Computed values

We ran Boltzmann equation in PET-MAD, on a structure that the potential relaxed and DFT didn't on rhombohedral NaTa(BO₃)₂ (R3̄, #148) (temperature: 300) and found that its mean lattice thermal conductivity at 300 K by the Boltzmann equation in a learned potential is 6.43 W/(m K), its lattice thermal conductivity in its best direction at 300 K by the Boltzmann equation in a learned potential is 8.36 W/(m K), its lattice thermal conductivity in its worst direction at 300 K by the Boltzmann equation in a learned potential is 2.56 W/(m K), its ratio of the best direction's lattice thermal conductivity to the worst's at 300 K by the Boltzmann equation in a learned potential is 3.27, its mean lattice thermal conductivity with one isotope of each element at 300 K by the Boltzmann equation in a learned potential is 6.48 W/(m K) and its mean width of the phonons, as a share of their frequency, at 300 K by the Boltzmann equation in a learned potential is 2.5 %. When hexagonal LiSrAs (P6̄m2, #187) (temperature: 300, grain: 50) is calculated with Boltzmann equation in PET-MAD, on a structure that the potential relaxed and DFT didn't, the mean lattice thermal conductivity at 300 K by the Boltzmann equation in a learned potential is 3.95 W/(m K), the lattice thermal conductivity in its best direction at 300 K by the Boltzmann equation in a learned potential is 4.39 W/(m K), the lattice thermal conductivity in its worst direction at 300 K by the Boltzmann equation in a learned potential is 3.73 W/(m K), the ratio of the best direction's lattice thermal conductivity to the worst's at 300 K by the Boltzmann equation in a learned potential is 1.18, the mean lattice thermal conductivity with one isotope of each element at 300 K by the Boltzmann equation in a learned potential is 3.98 W/(m K) and the mean width of the phonons, as a share of their frequency, at 300 K by the Boltzmann equation in a learned potential is 1.4 %. We ran Boltzmann equation in PET-MAD, on a structure that the potential relaxed and DFT didn't on trigonal GaHfSe₂S (P3m1, #156) (temperature: 300) and found that its mean lattice thermal conductivity at 300 K by the Boltzmann equation in a learned potential is 11.08 W/(m K), its mean lattice thermal conductivity with one isotope of each element at 300 K by the Boltzmann equation in a learned potential is 11.58 W/(m K), its mean width of the phonons, as a share of their frequency, at 300 K by the Boltzmann equation in a learned potential is 1.9 %, its share of the lattice thermal conductivity that is tunnelling between modes at 300 K by the Boltzmann equation in a learned potential is 1 %, its share of the heat-carrying phonons' scattering that is by four-phonon collisions at 300 K by the Boltzmann equation in a learned potential is 8 % and its free path beyond which half of the heat is carried at 300 K by the Boltzmann equation in a learned potential is 71.3 nm. When rhombohedral RbCeON (R3m, #160) (temperature: 300) is calculated with Boltzmann equation in PET-OMat (on a structure that the potential relaxed and DFT didn't), the mean lattice thermal conductivity at 300 K by the Boltzmann equation in a learned potential is 4.20 W/(m K), the lattice thermal conductivity in its best direction at 300 K by the Boltzmann equation in a learned potential is 5.00 W/(m K), the lattice thermal conductivity in its worst direction at 300 K by the Boltzmann equation in a learned potential is 2.60 W/(m K), the ratio of the best direction's lattice thermal conductivity to the worst's at 300 K by the Boltzmann equation in a learned potential is 1.94, the mean lattice thermal conductivity with one isotope of each element at 300 K by the Boltzmann equation in a learned potential is 4.20 W/(m K) and the mean width of the phonons, as a share of their frequency, at 300 K by the Boltzmann equation in a learned potential is 3.5 %. When orthorhombic ScSiAsS₂ (Pmn2₁, #31) (temperature: 300) is calculated with Boltzmann equation in PET-OMAD (on a structure that the potential relaxed and DFT didn't), the mean lattice thermal conductivity at 300 K by the Boltzmann equation in a learned potential is 8.30 W/(m K), the lattice thermal conductivity in its best direction at 300 K by the Boltzmann equation in a learned potential is 13.10 W/(m K), the lattice thermal conductivity in its worst direction at 300 K by the Boltzmann equation in a learned potential is 3.90 W/(m K), the ratio of the best direction's lattice thermal conductivity to the worst's at 300 K by the Boltzmann equation in a learned potential is 3.37, the mean lattice thermal conductivity with one isotope of each element at 300 K by the Boltzmann equation in a learned potential is 8.40 W/(m K) and the mean width of the phonons, as a share of their frequency, at 300 K by the Boltzmann equation in a learned potential is 1.1 %. When monoclinic Th₂AsO₃ (C2/m, #12) (temperature: 300) is calculated with Boltzmann equation in PET-MAD (on a structure that the potential relaxed and DFT didn't), the mean lattice thermal conductivity at 300 K by the Boltzmann equation in a learned potential is 5.90 W/(m K), the lattice thermal conductivity in its best direction at 300 K by the Boltzmann equation in a learned potential is 7.70 W/(m K), the lattice thermal conductivity in its worst direction at 300 K by the Boltzmann equation in a learned potential is 2.90 W/(m K), the ratio of the best direction's lattice thermal conductivity to the worst's at 300 K by the Boltzmann equation in a learned potential is 2.68, the mean lattice thermal conductivity with one isotope of each element at 300 K by the Boltzmann equation in a learned potential is 5.90 W/(m K) and the mean width of the phonons, as a share of their frequency, at 300 K by the Boltzmann equation in a learned potential is 2.0 %. Measurements on FeTe2 (Pnnm) find a thermal conductivity of 3.36 W/(m K) (polycrystal, 300 K, measured total). We ran Boltzmann equation in PET-MAD, on a structure that the potential relaxed and DFT didn't on FeTe2 (Pa-3) (temperature: 300) and found that its mean lattice thermal conductivity at 300 K by the Boltzmann equation in a learned potential is 11.80 W/(m K), its lattice thermal conductivity in its best direction at 300 K by the Boltzmann equation in a learned potential is 11.80 W/(m K), its lattice thermal conductivity in its worst direction at 300 K by the Boltzmann equation in a learned potential is 11.8 W/(m K), its ratio of the best direction's lattice thermal conductivity to the worst's at 300 K by the Boltzmann equation in a learned potential is 1.00, its mean lattice thermal conductivity with one isotope of each element at 300 K by the Boltzmann equation in a learned potential is 12.27 W/(m K) and its mean width of the phonons, as a share of their frequency, at 300 K by the Boltzmann equation in a learned potential is 0.6 %. When monoclinic SrRh₂SnO₆ (C2/m, #12) (temperature: 300) is calculated with Boltzmann equation in PET-MAD, on a structure that the potential relaxed and DFT didn't, the mean lattice thermal conductivity at 300 K by the Boltzmann equation in a learned potential is 11.32 W/(m K), the lattice thermal conductivity in its best direction at 300 K by the Boltzmann equation in a learned potential is 16.18 W/(m K), the lattice thermal conductivity in its worst direction at 300 K by the Boltzmann equation in a learned potential is 4.64 W/(m K), the ratio of the best direction's lattice thermal conductivity to the worst's at 300 K by the Boltzmann equation in a learned potential is 3.49, the mean lattice thermal conductivity with one isotope of each element at 300 K by the Boltzmann equation in a learned potential is 11.50 W/(m K) and the mean width of the phonons, as a share of their frequency, at 300 K by the Boltzmann equation in a learned potential is 0.9 %.